Simulation summary

[r2SCAN+rVV10] Na6GaAs3 [P21/c], (001) surface: surface IP = 3.13 eV
[r2SCAN] Zn3(BO3)2 [P-1], (100)-oriented surface, a half-occupied layer of Zn2O4 termination above Zn, from the bulk band edges: surface IP = 7.39 eV
[HSE06] pyrite-type ZnSe2 [Pa-3], (110)-oriented surface, Se termination above Zn (out of Zn2Se2) and Se, from the bulk band edges: surface IP = 5.68 eV
[HSE06] La2MgRuO6 [R-3], (10-11)-oriented surface, O termination above LaO, O and Ru, from the bulk band edges: surface IP = 4.05 eV
[r2SCAN+rVV10] Hg2Cd2ZnSe5 [I-4m2], (100) surface, ending in Hg2Cd2ZnSe5 over Hg2Cd2ZnSe5, from the bulk band edges: surface IP = 5.67 eV
[r2SCAN] Rb2B12H12 [Fm-3], (110)-oriented surface, H (out of B2H3) termination above 2 H, B, B2H2 (out of B2H3) and B2H, from the bulk band edges: surface IP = 7.58 eV
[r2SCAN+D4] Nd3NSe3 [Pnma], (100)-oriented surface (remark: 4f levels left out): surface IP = 5.11 eV
[HSE06] rhombohedral MoS2, (0001)-oriented surface, S termination above Mo, from the bulk band edges: surface IP = 5.60 eV; vs expt.: MoS2 (2H monolayer, P63/mmc): surface ionisation energy 6.02 eV (monolayer, UPS)
[HSE06] PtSnTe [P2_13], (100)-oriented surface, SnTe termination above 2 Pt, from the bulk band edges: surface IP = 4.88 eV
[r2SCAN] Hf2(CN2)N2 [P-3m1], (10-11)-oriented surface: surface IP = 5.74 eV
[r2SCAN+D3(BJ)-ATM] BiIn2Sb3Te9 [Cm], two-dimensional structure, 2 layers: surface IP = 5.06 eV
[PBEsol] Ca2SnO4 [Pbam], (100)-oriented surface, 14.3 Å film: surface IP = 5.63 eV
[rVV10] Ga2Se3 [C2/m], two-dimensional structure, 1 layer: surface IP = 5.37 eV
[r2SCAN] BaHfN2 [P4/nmm], (001)-oriented surface, Ba termination above N, from the bulk band edges: surface IP = 2.03 eV
[HSE06] NaAlI4 [Pnma], (010)-oriented surface, a half-occupied layer of I termination above NaAlI2, from the bulk band edges: surface IP = 7.24 eV
[HSE06] RbUO3Cl [P21/m], (001) surface, ending in Cl over RbO, from the bulk band edges: surface IP = 8.00 eV
[r2SCAN] Ag2PdO2 [Immm], (001)-oriented surface, AgO termination above Pd, from the bulk band edges: surface IP = 4.84 eV
[HSE06] Ba3V4O13 [C2/c], (20-1) surface, ending in O over O and VO3, from the bulk band edges: surface IP = 8.54 eV
[HSE06] GaSe, neutral Se on the Ga site in a sheet, 36-atom cell (remark: doubtful): IP = 5.85 eV
[r2SCAN+SOC] SnGe4C [I-4m2], (100)-oriented surface, 3.8 Å film, hydrogen-capped: surface IP = 4.17 eV
[r2SCAN] CuInSeS [I2_12_12_1], (101)-oriented surface, S termination above In, from the bulk band edges: surface IP = 5.33 eV
[r2SCAN] antiperovskite Ca3PbO [Pm-3m], (110)-oriented surface, a half-occupied layer of Ca termination above CaPbO, from the bulk band edges: surface IP = 1.80 eV
[r2SCAN] CsSbO2 [C2/c], (11-1)-oriented surface, O termination above Sb, from the bulk band edges: surface IP = 4.90 eV
[r2SCAN] IrSiTe [P21/c], (100) surface: surface IP = 5.26 eV